Calculated properties

Compound, Space group, System, Theory, Calculated electronic band gap [eV], experiment
AgO, "R-3, #148", -, r2SCAN, 0.00, AgO (P21/c): band gap = 1.0 eV (lower end of a quoted experimental range)
TiBeO3, "R-3c, #167", -, HSE06, 4.09, -
β-Sn, I41/amd, -2.4% biaxial strain in the (001) plane, PBEsol+SOC, 0.00, "unstrained Sn (I41/amd): band gap = 0 eV (a metal, no gap)"
MgSeO3, "Pnma, #62", -, HSE06, 5.61, -
Sn3Hf5, "P63/mcm, #193", -, r2SCAN, 0.00, -
KTl3Cl4, Pm-3m, -, DD-RSH-CAM with spin-orbit coupling, 3.63, -
Ti2ZrS6, "C2/m, #12", -, HSE06, 1.09, -
Au2Hf, "I4/mmm, #139", -, r2SCAN, 0.00, -
Al2CuPt, "P4/mmm, #123", -, PBE, 0.00, -
NbSeBr3, "P63/m, #176", -, HSE06, 1.48, -
TaYO4, "P-4m2, #115", -, PBEsol, 2.36, TaYO4 (phase not stated): optical gap = 5.0 eV (luminescence excitation spectrum)
Mg3Tl2Se4, "Ibam, #72", -, HSE06, 2.67, -